Calculated properties

Q: What does r²SCAN give for trigonal MgBeAsH (space group P3m1)?
A: The min. optical phonon freq. at Γ (imag. as negative) is 118.9 1/cm.

Task: estimate the r²SCAN+rVV10 result for trigonal GeS (space group P3m1) (T/K = 600).
Answer: 50% quantile of the κ$_L$-weighted phonon frequency distribution 63 1/cm and 90% quantile of the κ$_L$-weighted phonon frequency distribution 109 1/cm

Q: What does r²SCAN give for rhombohedral Ba$_4$CoTa$_2$NbO$_{12}$ (space group R$\bar{3}$m)?
A: The ρ$_{calc}$ is 7.55 g cm⁻³, the energy relative to competing phases is 46 meV/atom and the E$_{coh}$ is 6.53 eV per atom.

Task: estimate the r²SCAN result for triclinic HfTiO$_4$ (space group P1).
Answer: G 76.4 GPa, Young's modulus 202 GPa, Poisson's ratio σ 0.32, ρ$_{calc}$ 7.18 g cm⁻³, bulk modulus 178 GPa and universal anisotropy index A^U 0.83
In experiments on HfTiO4 (Pbcn), the density is 7.21 g/cm³. In experiments on HfTiO4 (columbite-type (alpha-PbO2), disordered cations, Pbcn), the bulk modulus is 147 GPa (ceramic, 300 K, high-pressure x-ray diffraction).

Task: estimate the r²SCAN+rVV10 result for monoclinic Na$_3$ThTi$_2$Te$_6$ (space group C2/m).
Answer: density of states effective mass for electrons 5.3 m_e, effective conduction band density of states (300 K) 3e+20 cm^-3, energy offset of the next same-spin conduction band 0.12 eV, opposite-spin CB edge relative to the overall CB minimum 0.27 eV, hole effective mass 1.3 m_e and hole DOS effective mass 1.8 m_e

Q: What does r²SCAN+rVV10 give for the SiO$_2$(01$\bar{1}$1) [P3$_2$21]/ScAlN$_2$(010) [Pmc2$_1$] [wurtzite (10-10)] interface, fit 3?
A: The shortest nearest-neighbor distance across the interface is 1.72 angstrom.

Task: estimate the HSEsol result for tetragonal Ti$_2$ZnSn (space group P4/mmm).
Answer: volume per atom 16.6 Å^3/atom

Task: estimate the r²SCAN+rVV10 shifted to the HSE06 gap result for monoclinic ZrGe$_2$F$_8$ (space group C2/m).
Answer: refractive index (589 nm, 5° from c) 1.63, 589 nm index of refraction with vibration direction approximately normal to (100) 1.69 and index of refraction along b at a wavelength of 589 nm 1.69